According to PBEsol, TaZnGaAl (I-4m2) has a volume per atom of 15.2 Å3/atom.
At the r2SCAN level, TlAlO2 (R32) shows a volume per atom of 14.9 Å3/atom. Experiment gives TlAlO2 (R-3m) a volume of 14.90 Å³/atom (diffraction).
At the PBEsol level, ordered HgSe$_{0.5}$Te$_{0.5}$ (Cm) shows a volume per atom of 31.7 Å3/atom.
According to SOGGA, Hg2Cd3Te5 (R3m) has a volume per atom of 34.0 Å3/atom.
According to PBEsol, RuScZr (Pmmm) has a volume per atom of 18.4 Å3/atom.
At the rVV10 level, TaHfS₃Se (P3m1) shows a volume per atom of 22.0 Å3/atom.
According to HSE06, Cu3Au-type SnNi$_3$ ((001) plane strained biaxially by +3%) has a volume per atom of 12.8 Å3/atom. Experiment gives unstrained SnNi3 (Pm-3m) a volume of 13.03 Å³/atom (diffraction).
At the PET-OMat-S (machine-learned potential) level, Na2ZnCl4 (Cmmm) shows a volume per atom of 24.8 Å3/atom.
According to r2SCAN+rVV10, Hg2GeSe4 (I-4) has a volume per atom of 26.4 Å3/atom. Measurements on Hg2GeSe4 (I-4) find a volume of 25.93 Å³/atom (diffraction).
According to r2SCAN, HfNiRhIr (Pmmm) has a volume per atom of 14.4 Å3/atom.
According to TM, ZrAlNaO$_4$ (I-4) has a volume per atom of 16.1 Å3/atom.
At the r2SCAN level, Cu2Sb-type manganese aluminum germanide (+1% uniaxial strain parallel to [001]) shows a volume per atom of 14.9 Å3/atom. Experiment gives unstrained MnAlGe (P4/nmm) a volume of 15.15 Å³/atom (diffraction).
According to r2SCAN, Hf3Al2 (P42/mnm) has a volume per atom of 19.6 Å3/atom.
According to MACE-MPA-0 (machine-learned potential), TaW (P21/m) has a volume per atom of 17.1 Å3/atom.
At the r2SCAN+rVV10 level, BiAuF8 (P21/m) shows a volume per atom of 14.0 Å3/atom.
At the r2SCAN+rVV10 level, cesium bromodiiodide (CsI$_2$Br) (Pnma) shows a volume per atom of 42.5 Å3/atom.
According to r2SCAN, IrNi$_4$V (Cmcm) has a volume per atom of 11.4 Å3/atom.
According to r2SCAN, ScCo2Sn (Fm-3m) has a volume per atom of 14.7 Å3/atom. As measured, it has a volume of 14.81 Å³/atom (diffraction).
According to r2SCAN+rVV10, C10H22N2O4Zn (C2/c) has a volume per atom of 8.1 Å3/atom.
According to r2SCAN, TaTiAl6 (Cmme) (at 8 GPa) has a volume per atom of 14.8 Å3/atom.
At the PET-OMat-S (machine-learned potential) level, ZnSc$_3$ (I4/mmm) shows a volume per atom of 21.6 Å3/atom.
At the PBEsol level, FeW$_3$ (Fm-3m) (remark: not the ground state) shows a volume per atom of 14.6 Å3/atom.
According to PBEsol, ordered Sr$_{0.5}$Ca$_{0.5}$GeN (P4mm) (1/1 superlattice) has a volume per atom of 16.9 Å3/atom.
At the r2SCAN level, Ga₄Ni₃MnY₂ (P4̄m2) shows a volume per atom of 16.6 Å3/atom.